When MgPdTeO6 (P-31c) (at 600 K) is calculated with r²SCAN, the lattice thermal conductivity κ_L is 7.6 W/m-K, the isotopically pure lattice thermal conductivity is 7.7 W/m-K, the lattice contribution to the thermal conductivity with 100 nm grains is 5.6 W/m-K, the lattice component of thermal diffusivity is 2.3 mm²/s, the volumetric heat capacity at constant volume is 3.36 MJ/(m³ K) and the heat-capacity-weighted anharmonic linewidth (% of frequency) is 2.1.

We ran HSEsol on MnP-type MoAs (Pnma) (+1.5% uniaxial strain along [010]) and found that its DOS near E_F (about ±0.2 eV) is 0.345 states/eV per atom, its strain energy is 2.362 meV per atom and its uniaxial normal stress (compression negative) is 3.277 GPa.

We ran r²SCAN on Sc6Pt5Ga (P2/m) and found that its stiffness coefficient c44 is 40.2 GPa, its stiffness coefficient c55 is 26.8 GPa, its stiffness coefficient c66 is 57.7 GPa, its stiffness coefficient c15 is -0.6 GPa, its stiffness coefficient c25 is 0.1 GPa and its stiffness coefficient c35 is 2.0 GPa.

We ran r²SCAN on RuPtCuSi (F-43m) and found that its electronic DOS at the Fermi energy is 0.33 per eV per atom.

We ran r²SCAN on La2RhPd (C2/m) and found that its La 5d partial density of states at the Fermi level per eV per La atom is 0.75, its La 4f partial density of states at the Fermi level per eV per La atom is 0.071, its Rh 4d partial density of states at the Fermi level per eV per Rh atom is 0.16 and its Pd 4d partial density of states at the Fermi level per eV per Pd atom is 0.085.

When Ir2NiGa (P4/mmm) is calculated with r²SCAN, the CIELAB lightness is 81, the a* is -1, the CIELAB b* (+ yellow, − blue) is 4 and the metric chroma C*_ab is 4.

When Pd2Zn3Al2 (C2/m) is calculated with r²SCAN, the stiffness coefficient c11 is 234 GPa, the stiffness coefficient c12 is 113 GPa, the stiffness coefficient c13 is 71.1 GPa, the stiffness coefficient c22 is 163 GPa, the stiffness coefficient c23 is 140 GPa and the stiffness coefficient c33 is 193 GPa.

We ran r²SCAN on CeCoAl4 (Pmma) and found that its energy above the convex hull is 5 meV per atom, its cohesive energy is 4.33 eV per atom and its density ρ is 4.85 g/cm³.

We ran r²SCAN on CaPd(BO3)2 (R-3) and found that its stiffness coefficient c15 is -13.3 GPa.

We ran HSE06 on Rb2LaAcSe4 (P2/m) and found that its calculated smallest direct band-gap energy E_g,dir is 3.13 eV, its calculated band gap with SOC is 2.95 eV and its calculated lowest direct energy gap with spin–orbit effects is 2.97 eV.

When La4ON3 (Pm-3m) is calculated with r²SCAN, the mean net atomic charge of La from Bader analysis is 1.74 e, the mean net atomic charge of O from Bader analysis is -1.46 e and the mean net atomic charge of N from Bader analysis is -1.84 e.

When Fe6Si (R-3m) (at a pressure of 5 GPa) is calculated with r²SCAN, the DOS near E_F (about ±0.2 eV) is 0.603 states/eV per atom, the electron spin polarization in an energy window around E_F is -36.39 % and the largest atomic spin magnetic moment is 2.524 μ_B.

We ran r²SCAN on Sr3MgPtO6 (R-3c) and found that its electronic part of the relative permittivity (ε_el) is 4.13, its lattice contribution to the static dielectric constant is 7.57, its refraction index is 2.03, its birefringence is 0.057, its optical reflectivity at photon energies below E_g is 0.116 and its electronic polarisability is 18.2 Å³ per formula unit.

We ran r²SCAN on Y3Mg3Au2Ga (P-62m) and found that its unscreened free-carrier plasma energy ħω_p is 3.64 eV, its smallest principal value of unscreened ħω_p is 2.64 eV, its lowest plasmon energy is 12.24 eV, its plasmonic figure of merit −ε′/ε″ at 633 nm is 0.35, its solar absorptance of an opaque sample is 37 % and its fraction of daylight transmitted by a 10-nm-thick film is 26 %.

When Y6SbTe3Se2 (C2/m) is calculated with r2SCAN+rVV10, the CIELAB lightness is 54, the a* is 11, the CIELAB b* (+ yellow, − blue) is 1 and the metric chroma C*_ab is 11.

We ran BLYP on a neutral Ag vacancy in SrLaAg2Ge2 (P-3m1) (relative to the pure elements, supercell of 24 atoms) (remark: doubtful: it includes the strain energy of another functional's geometry) and found that its formation energy is 0.69 eV.

We ran r2SCAN+rVV10 on Ba6RhPt (Amm2) and found that its volume magnetization μ_0M is 0.011 T and its spin polarization at the Fermi level is -12 %.

When Sc4MgHf (P4/mmm) is calculated with r²SCAN, the ρλ product along the least favorable axis is 157 ×10⁻¹⁶ Ω m².

We ran HSE06 on TaMoSiC3 (Cm) and found that its DOS near E_F (about ±0.4 eV) is 0.336 states/eV per atom.

We ran B1WC on BiSbSTeSe (Cm) (+1% biaxial strain in the (100) plane) and found that its calculated direct gap E_g,dir is 0.694 eV.

When Sr2LuBiO6 (C2/m) is calculated with RS-DDH, the calculated energy band gap is 4.13 eV.

When La2Pt3AuGe4 (P-4m2) is calculated with r²SCAN, the electronic DOS at the Fermi energy is 0.45 per eV per atom.

We ran r²SCAN on TbMnSi (P4/nmm) (remark: 4f moments left out) and found that its largest local moment is 3.60 μ_B, its volume magnetization μ_0M is 0.00 T, its absolute spin polarisation at the Fermi level is 0.00 % and its energy of the lowest non-ferromagnetic order relative to the ferromagnetic state is -177 meV per magnetic atom. In experiments on it, the ordered moment is 8.45 μB (for Tb, 2 K, neutron powder diffraction).

When C12H14N10O (P-1) is calculated with HSE06, the calculated energy band gap is 4.15 eV.